{"compound": "MgHfFe₄", "space_group": "F4̄3m, no. 216", "method": "r²SCAN", "interband ε2 (0.5 eV)": 68, "interband ε2 (0.75 eV)": 78, "interband ε2 (1 eV)": 43, "interband ε2 (1.25 eV)": 35, "interband ε2 (1.5 eV)": 29, "interband ε2 (2 eV)": 20}
{"compound": "Hf₅MoN₆", "space_group": "C2/m, no. 12", "method": "r²SCAN", "unscreened plasma energy of free electrons [eV]": 5.30, "least unscreened plasma energy over polarisations [eV]": 4.16, "lowest plasmon [eV]": 3.70, "width of clear window above plasmon [eV]": 0.00, "plasmonic quality −ε1/ε2 at 633 nm": 0.62, "sunlight absorbed by an opaque piece [%]": 34}
{"compound": "Ni₂FeGe", "space_group": "P2₁/m, no. 11", "method": "r²SCAN", "volume [Å³/atom]": 11.5}
{"compound": "Sc₄TeSe₅", "space_group": "C2, no. 5", "method": "evGW0@PBEsol", "calculated band gap [eV]": 2.26}
{"compound": "zinc blende cadmium(II) telluride", "space_group": "F4̄3m, no. 216", "experimental value": "electronic permittivity = 7.1", "method": "r²SCAN", "band gap's slope at 300 K [meV/K]": -0.39, "band gap's zero point shift [meV]": -44, "band gap's shift at 300 K [meV]": -139, "band gap's change from 0 to 300 K [meV]": -95, "mean electronic permittivity": 7.50}
{"compound": "Sc₃Cu₂", "space_group": "P4/mbm, no. 127", "method": "r²SCAN", "interband ε2 (3 eV)": 7.7, "interband ε2 (5 eV)": 5.1}
{"compound": "CsCr(NH₃)₆(ClO₄)₂Cl₂", "space_group": "R3̄, no. 148", "method": "r2SCAN+U+rVV10", "bulk over shear modulus": 2.77, "longitudinal sound speed [km/s]": 3.82, "transverse sound speed [km/s]": 1.89, "mean sound speed [km/s]": 2.12, "Debye temperature [K]": 285, "minimum lattice thermal conductivity [W/(m K)]": 0.87}
{"compound": "AgCu(BF₄)₂", "space_group": "P3̄m1, no. 164", "method": "r²SCAN", "electrons per atom (filled shells, Ag 4d)": 10, "band centre from the valence band top (filled shells, Ag 4d) [eV]": -3.30, "electrons per atom (filled shells, Cu 3d)": 10, "band centre from the valence band top (filled shells, Cu 3d) [eV]": -0.25, "electrons per atom (filled shells, B 2p)": 0.8, "band centre from the valence band top (filled shells, B 2p) [eV]": -9.60}